First-principles data

Ag (Fm-3m) (at 1.5 GPa) was studied in r²SCAN, where its electron-phonon coupling constant λ equals 0.133 and its electrons' mean free path at 300 K equals 52.33 nm. In the lab, Ag (Fm-3m) at ambient pressure shows an electron–phonon coupling constant of 0.13 (recommended thermodynamic lambda).
Within r²SCAN, NaCl-type ScS is found to have an electron-phonon coupling constant λ of 0.912 and an electrons' mean free path at 300 K of 2.614 nm. In the lab, ScS (Fm-3m) shows an electron–phonon coupling constant of 0.61 (rocksalt, ceramic, by McMillan's formula, specific heat with McMillan formula).
Within GGA-PBEsol, AuCd-type MoPt (under biaxial strain of +1.5% in the (010) plane) is found to have an electron-phonon coupling constant λ of 0.541 and an electrons' mean free path at 300 K of 5.398 nm.
Within GGA-PBEsol, fcc Ca (Fm-3m) (remark: doubtful) is found to have an electron-phonon coupling constant λ of 0.144.
Within GGA-PBEsol, TiC (#225) (constrained to the ZrC lattice) is found to have an electron-phonon coupling constant λ of 0.837 and an electrons' mean free path at 300 K of 3.229 nm.